Q: What does PET-OMAD-S (machine-learned potential) give for Ca3PbS4 (space group No. 221)?
A: The isotropically averaged linear thermal expansion coefficient (TEC) at room temperature is 13.80 10⁻⁶/K, the mode-averaged Grüneisen parameter at room temperature is 1.450, the constant-pressure heat capacity (Cp) at room temperature is 191.12 J/(mol K) and the 298.15 K entropy is 262.48 J/(mol K).

Task: estimate the PET-OMAD, harmonic, on a structure that the potential relaxed and DFT didn't result for Ca2ZnSi3 (space group No. 44).
Answer: MLIP ratio of the top to the bottom of the first phonon gap (1 if gapless) 1.11, EZP (ML potential) 39.9 meV atom⁻¹ and vibrational contribution to the entropy at T = 298 K (ML potential) 172.8 J/(mol K)

Q: What does PET-OMAD-S (machine-learned potential) give for zinc-blende GaAs (space group F-43m) (at 8 GPa)?
A: The isotropically averaged linear thermal expansion coefficient (TEC) at room temperature is 1.943 10⁻⁶/K, the mode-averaged Grüneisen parameter at room temperature is 0.321, the constant-pressure heat capacity (Cp) at room temperature is 45.78 J/(mol K) and the 298.15 K entropy is 65.12 J/(mol K).
When GaAs (F-43m) at ambient pressure is measured, the linear thermal expansion coefficient is 5.7 10⁻⁶/K (rounded guide value), the Grüneisen parameter is 0.75 (high-temperature value, thermal expansion) and the standard entropy is 15.34 cal/(mol K) (single crystal, 298 K). When GaAs (zincblende, F-43m) at ambient pressure is measured, the heat capacity is 50.6 J/(mol K) (300 K).

Task: estimate the PET-OMAD-S (machine-learned potential) result for D022 NbAl3 (space group I4/mmm).
Answer: lowest Γ-point phonon frequency excluding acoustic modes (imaginary reported as negative) 176.9 1/cm, isotropically averaged linear thermal expansion coefficient (TEC) at room temperature 15.21 10⁻⁶/K, linear thermal expansion coefficient perpendicular to the c axis at room temperature 13.23 10⁻⁶/K, linear thermal expansivity along c at room temperature 19.16 10⁻⁶/K, mode-averaged Grüneisen parameter at room temperature 2.227 and constant-pressure heat capacity (Cp) at room temperature 91.12 J/(mol K)

Q: What does PET-OMAD-S (machine-learned potential) give for hcp rhenium (Re) (space group No. 194) (at 2 GPa)?
A: The lowest Γ-point phonon frequency excluding acoustic modes (imaginary reported as negative) is 114.8 1/cm, the isotropically averaged linear thermal expansion coefficient (TEC) at room temperature is 7.769 10⁻⁶/K, the linear thermal expansion coefficient perpendicular to the c axis at room temperature is 4.995 10⁻⁶/K, the linear thermal expansivity along c at room temperature is 13.32 10⁻⁶/K, the mode-averaged Grüneisen parameter at room temperature is 2.832 and the constant-pressure heat capacity (Cp) at room temperature is 24.55 J/(mol K).
Measurements on Re (P63/mmc) at ambient pressure find a linear thermal expansion coefficient of 6.25 10⁻⁶/K (along c, 293 to 1200 K) and a Grüneisen parameter of 2.44. Measurements on Re (hcp (A3), P63/mmc) at ambient pressure find a linear thermal expansion coefficient of 6.7 10⁻⁶/K (in the basal plane, 293 to 773 K). Measurements on Re (hcp, P63/mmc) at ambient pressure find a linear thermal expansion coefficient of 6.7 10⁻⁶/K and a heat capacity of 25.7 J/(mol K) (293 K).

Task: estimate the PET-OMAD-S (machine-learned potential) result for rock-salt zinc oxide (ZnO) (space group No. 225) (at 6 GPa).
Answer: isotropically averaged linear thermal expansion coefficient (TEC) at room temperature 11.14 10⁻⁶/K, mode-averaged Grüneisen parameter at room temperature 1.944, constant-pressure heat capacity (Cp) at room temperature 43.34 J/(mol K) and 298.15 K entropy 45.76 J/(mol K)
As measured, ZnO (Fm-3m) has a linear thermal expansion coefficient of 15.9 10⁻⁶/K (nanostructure, 298 K, X-ray powder diffraction). As measured, ZnO (P63mc) at ambient pressure has a Grüneisen parameter of 0.81 and a standard entropy of 10.4 cal/(mol K) (298 K, heat capacity integration). As measured, ZnO (zincite, P63mc) at ambient pressure has a heat capacity of 40 J/(mol K).

Q: What does a learned potential, harmonic, at constant volume, on a structure that the potential relaxed and DFT didn't give for La3Au3Sb4 (space group No. 220) (element: Sb)?
A: The constant-volume heat capacity CV at 298 K (MLIP, harmonic approximation) is 243 J/(mol K).

Task: estimate the PBEsol, harmonic, at constant volume result for NaTaO3 (space group R-3).
Answer: PBEsol harmonic phonon heat capacity CV at 298 K 96.5 J/(mol K)

Task: estimate the GGA-PBEsol result for MgZn3O4 (space group Pm-3m).
Answer: isotropically averaged linear thermal expansion coefficient (TEC) at room temperature 12.86 10⁻⁶/K, mode-averaged Grüneisen parameter at room temperature 1.942, constant-pressure heat capacity (Cp) at room temperature 170.88 J/(mol K) and 298.15 K entropy 170.96 J/(mol K)

Q: What does PET-OMAD-S (machine-learned potential) give for YLuCo6B4 (space group No. 191)?
A: The isotropically averaged linear thermal expansion coefficient (TEC) at room temperature is 9.668 10⁻⁶/K, the mode-averaged Grüneisen parameter at room temperature is 1.850, the constant-pressure heat capacity (Cp) at room temperature is 252.2 J/(mol K) and the 298.15 K entropy is 277.1 J/(mol K).

Task: estimate the PET-OMAD-S (machine-learned potential) result for Si2As2O (space group No. 36).
Answer: lowest Γ-point phonon frequency excluding acoustic modes (imaginary reported as negative) 72.74 1/cm, isotropically averaged linear thermal expansion coefficient (TEC) at room temperature 2.863 10⁻⁶/K, mode-averaged Grüneisen parameter at room temperature 0.130, constant-pressure heat capacity (Cp) at room temperature 101.85 J/(mol K) and 298.15 K entropy 122.75 J/(mol K)

Q: What does PBEsol, quasi-harmonic to first order, at constant pressure give for LiHgCd2 (space group No. 63)?
A: The constant-pressure heat capacity at room temperature calculated with PBEsol is 102.4 J/(mol K).